{"formula": "CuGe2P3", "sg": "Imm2", "xc": "LDA", "volume [Å³ per atom]": 18.9}
{"formula": "tetragonal AlCoIrTi", "sg": "P4mm, tetragonal", "xc": "MACE-MPA-0 (machine-learned potential)", "volume [Å³ per atom]": 13.4}
{"formula": "orthorhombic CaP4Ru4Sr", "sg": "Cmmm, orthorhombic", "xc": "PBEsol", "volume [Å³ per atom]": 16.5}
{"formula": "tetragonal As3O2Se3", "sg": "I4/mmm, tetragonal", "xc": "rev-vdW-DF2", "volume [Å³ per atom]": 18.2}
{"formula": "tetragonal Ni6WZn", "sg": "P4/mmm, tetragonal", "case": "+2% biaxial strain in the (001) plane", "xc": "PET-OMat-S (machine-learned potential)", "volume [Å³ per atom]": 11.8}
{"formula": "CaGa2O(BO3)2", "sg": "R32", "xc": "r2SCAN", "volume [Å³ per atom]": 13.7}
{"formula": "L12 FePd3", "case": "at 2.5 GPa", "xc": "MEAM (force field)", "volume [Å³ per atom]": 14.0}
{"formula": "monoclinic CrNdOS2", "sg": "C2/m, monoclinic", "observed": "volume 16.55 Å³/atom (diffraction)", "xc": "r2SCAN", "volume [Å³ per atom]": 16.9}
{"formula": "trigonal Cl6CsNaU", "sg": "P-31c, trigonal", "xc": "r2SCAN+U", "volume [Å³ per atom]": 37.4}
{"formula": "monoclinic F8NiTi", "sg": "C2/c, monoclinic", "xc": "r2SCAN+rVV10", "volume [Å³ per atom]": 11.7}
{"formula": "tetragonal In2Sb4SnZn", "sg": "I-42m, tetragonal", "xc": "PBEsol", "volume [Å³ per atom]": 32.9}
{"formula": "tetragonal Al2SiSnSr", "sg": "I4mm, tetragonal", "xc": "LDA", "volume [Å³ per atom]": 22.2}
{"formula": "monoclinic C16H12CdN6O4", "sg": "C2/c, monoclinic", "xc": "r2SCAN+rVV10", "volume [Å³ per atom]": 9.8}
{"formula": "tetragonal Ag2BGaO4", "sg": "I-4, tetragonal", "xc": "HSE06", "volume [Å³ per atom]": 11.3}
{"formula": "tetragonal GaGe2LiP4", "sg": "I-42m, tetragonal", "xc": "r2SCAN+rVV10", "volume [Å³ per atom]": 19.8}
{"formula": "Np2Ir3Zn", "sg": "R-3m", "xc": "r2SCAN", "volume [Å³ per atom]": 17.9}
{"formula": "monoclinic O8P2PbTi", "sg": "C2/c, monoclinic", "xc": "r2SCAN", "volume [Å³ per atom]": 13.3}
{"formula": "Hg6SeSTe4", "sg": "C2", "xc": "r2SCAN+rVV10", "volume [Å³ per atom]": 29.2}
{"formula": "TaMo2O6", "sg": "P42/mnm", "xc": "r2SCAN", "volume [Å³ per atom]": 11.6}
{"formula": "tetragonal AmBaCuFeO5", "sg": "P4mm, tetragonal", "xc": "r2SCAN+U", "volume [Å³ per atom]": 13.2}
{"formula": "tetragonal AgInTe4Zn2", "sg": "I-42m, tetragonal", "xc": "r2SCAN+rVV10", "volume [Å³ per atom]": 30.7}
{"formula": "HP-bismuth oxide", "case": "-0.8% biaxial strain in the (10-10) plane", "observed": "unstrained Bi2O3 (P-421c): volume 16.91 Å³/atom (diffraction)", "xc": "r2SCANh+SOC", "volume [Å³ per atom]": 15.9}
{"formula": "Li2Rh", "sg": "P6/mmm", "xc": "r2SCAN", "volume [Å³ per atom]": 13.2}
{"formula": "hexagonal silicon carbide", "sg": "P-6m2, hexagonal", "observed": "SiC (R3m): volume 10.33 Å³/atom (diffraction)", "xc": "r2SCAN+rVV10", "volume [Å³ per atom]": 14.0}
{"formula": "hexagonal BABF", "sg": "P-62c, hexagonal", "observed": "BaAl(BO3)F2 (P63/m): volume 12.12 Å³/atom (diffraction)", "xc": "r2SCANh", "volume [Å³ per atom]": 12.0}
{"formula": "orthorhombic In7Zn5", "sg": "Pmm2, orthorhombic", "xc": "r2SCAN+SOC", "volume [Å³ per atom]": 21.5}
{"formula": "N2H7I", "sg": "Pbcn", "xc": "r2SCAN+rVV10", "volume [Å³ per atom]": 12.7}
{"formula": "orthorhombic AsBBa3S7", "sg": "Pnma, orthorhombic", "xc": "r2SCAN+rVV10", "volume [Å³ per atom]": 26.0}
{"formula": "V4AlC3 MAX phase", "sg": "P63/mmc", "xc": "r2SCAN", "volume [Å³ per atom]": 10.4}
{"formula": "Ti2GeN", "sg": "P63/mmc", "xc": "OFR2", "volume [Å³ per atom]": 12.6}
{"formula": "orthorhombic P5Pd3Ru", "sg": "Cmc2_1, orthorhombic", "xc": "r2SCAN+rVV10", "volume [Å³ per atom]": 14.8}
{"formula": "monoclinic Br2Se2U", "sg": "C2/m, monoclinic", "xc": "r2SCAN+rVV10", "volume [Å³ per atom]": 30.8}